formula  space group  system  theory  remark  result  observed
FeIr$_{5}$In$_{4}$  P4/mmm  -  r2SCAN  -  log-log slope of magnetic moment versus volume 0.53; bulk modulus B 205 GPa  -
R-Nb$_{2}$O$_{5}$  C2/m  under biaxial strain of -0.75% in the (100) plane  DD-r2SCANH  -  calculated electronic band gap 4.56 eV  unstrained Nb2O5 (phase not stated): band gap = 3.4 eV (approximate)
TiV$_{5}$Mo$_{6}$  Immm  -  r2SCAN  -  intraband plasma frequency 6.78 eV; root mean square (RMS) electron velocity on the Fermi surface 5.38 ×10⁵ m/s; figure of merit ρ$_{0λ}$ 6.48 ×10⁻¹⁶ Ω m²; lowest Drude plasma frequency 6.22 eV; largest principal value of ω$_{p}$ 7.49 eV; ρλ along the most favorable axis 5.46 ×10⁻¹⁶ Ω m²  -
Ba2BePaS5  P21  -  r2SCAN+rVV10  -  calculated E$_{g}$^dir 0.29 eV; calculated band gap with SOC 0.15 eV  -
CaSb$_{2}$F$_{12}$  P$\bar{1}$  n-type carriers  r2SCAN+SOC  -  thermopower S with 1e+18 carriers/cm³ at 600 K -567 μV/K; thermopower S with 1e+19 carriers/cm³ at 600 K -370 μV/K; thermopower S with 1e+20 carriers/cm³ at 600 K -183 μV/K; thermopower S with 1e+21 carriers/cm³ at 600 K -47 μV/K  -
Y$_{4}$Pd$_{3}$Cu  Pmm2  -  r2SCAN  -  ħω_p 4.1 eV; r.m.s. band velocity at the Fermi level 0.47 ×10⁶ m/s; spin-summed density of states at the Fermi energy 0.66 per eV per atom; electron-phonon coupling strength 0.31; λ$_{tr}$ 0.32; phonon energy at which the cumulative transport electron-phonon coupling reaches half its total 13 meV  -
Na$_{2}$BaAl$_{4}$Si$_{4}$O$_{16}$  Iba2  calculated at 600 K  r2SCAN  -  median phonon MFP for thermal transport 9.6 nm; median group velocity v$_{g}$ of the heat carriers 3.0 km s⁻¹; median relaxation time τ of the heat carriers 3.5 ps  -
FeB$_{4}$  Pnnm  B diffusion via vacancies, path: the easiest  r2SCAN on a learned potential's paths  -  diffusion barrier 1.41 eV  -
AgHg$_{2}$AlTe$_{4}$  I$\bar{4}$2m  -  r2SCAN+rVV10  -  B$_{0}$ 46 GPa  -
Rb$_{2}$TlCaCl$_{5}$  P4/mmm  -  HSE06  -  calculated E$_{g}$^dir 4.52 eV; calculated band gap with SOC 4.25 eV; calculated smallest direct gap including spin–orbit coupling (SOC) 4.25 eV  -
Sc3.875As0.125C3  I-43d  random alloy  HSE06  -  energy gap E$_{g}$ from the VBM to the CB valley at k ≈ (0.44, 0.02, 0) 1.31 eV; energy gap E$_{g}$ from the VBM to the CB valley at k ≈ (0.31, 0.14, 0) 1.32 eV; energy gap E$_{g}$ from the VBM to the CB valley at k ≈ (0.92, 0.08, 0.08) 1.38 eV; energy gap E$_{g}$ from the VBM to the CB valley at k ≈ (0.74, 0.26, 0.26) 1.42 eV  -
Ta$_{3}$MoMn$_{2}$  P4/mmm  -  r2SCAN  -  net magnetization 0.05 Bohr magnetons per atom  -
CuTlO$_{2}$  R$\bar{3}$m  -  LDA  -  minimum optical phonon frequency ω$_{min}$ at the Γ point (imaginary modes negative) 107.0 cm⁻¹  -
Ac$_{3}$GeSe$_{2}$  Immm  -  r2SCAN+rVV10  -  NN Ac–Ge separation 3.14 Å; NN Ac–Se separation 3.18 Å  -
Fe$_{2}$(SeO$_{4}$)$_{3}$  R$\bar{3}$  calculated at 300 K  r2SCAN+U  -  cubic anharmonic force as a percentage of the harmonic force at classical thermal displacements 16; percentage contribution of four-phonon processes to the scattering of heat-carrying phonons 37; percentage contribution of tunneling to thermal conductivity 43  -
ScTiAu6  Pmm2  -  r2SCAN  -  log-log slope of magnetic moment versus volume 1.70; bulk modulus B 147 GPa  -
fergusonite YNbO$_{4}$  C2/c  -  r2SCAN  -  electron mass 8° off the c-axis 1.1 m_e; electron effective mass m* along a direction tilted 8° from the reciprocal axis a* 2.0 m_e; effective electron mass in the b direction 4.6 m_e  -
ordered Ga$_{0.5}$Al$_{0.5}$P  Cm  -  r2SCAN  -  minimum optical phonon frequency ω$_{min}$ at the Γ point (imaginary modes negative) 88.47 cm⁻¹; average electronic part of the relative permittivity 8.300; directionally averaged long-wavelength refractive index 2.881  -
carlinite (Tl$_{2}$S)  -  using the r2SCAN-rVV10 relaxed structure  G₀W₀@r2SCAN, plus r2SCAN's shift by spin-orbit coupling  -  calculated electronic band gap 1.43 eV  band gap = 1.12 eV (anti-CdI2-type superstructure, optical absorption)
LiBS$_{2}$O$_{8}$  Pc  -  r2SCAN  -  slope of E$_{g}$ versus pressure 42.9 meV/GPa; calculated volumetric deformation potential of the energy gap -1.34 eV; calculated direct-gap volume deformation potential a$_{V}$ -1.49 eV; bulk modulus B 31.2 GPa  -
SrSnTi$_{2}$O$_{6}$  R3  -  MACE-MPA-0 (machine-learned potential)  doubtful: it relaxed to a cell whose proportions differ from the given one's by over 8%  atomic volume 15.7 Å³ per atom  -
rhombohedral Bi2Te3  R-3m  -  vdW-DF-C09  without LO-TO splitting  highest-frequency Γ mode without LO–TO splitting 148 cm⁻¹  highest zone-centre phonon = 134 cm⁻¹ (tetradymite, Raman spectroscopy)
Mg$_{2}$SnO$_{4}$  Pbam  holes in the valence band  r2SCAN+SOC  -  thermopower S with 1e+18 carriers/cm³ at 300 K 642 μV/K; thermopower S with 1e+19 carriers/cm³ at 300 K 445 μV/K; thermopower S with 1e+20 carriers/cm³ at 300 K 260 μV/K; thermopower S with 1e+21 carriers/cm³ at 300 K 128 μV/K  -
Ba$_{3}$Al$_{2}$Sn$_{2}$  -  film with its surfaces parallel to the (100) planes, t ≈ 11 Å, outermost Al atoms replaced with In  rev-vdW-DF2  -  density of electronic states g(E) within roughly 0.2 eV on either side of the Fermi level 1.035 states/eV per atom  -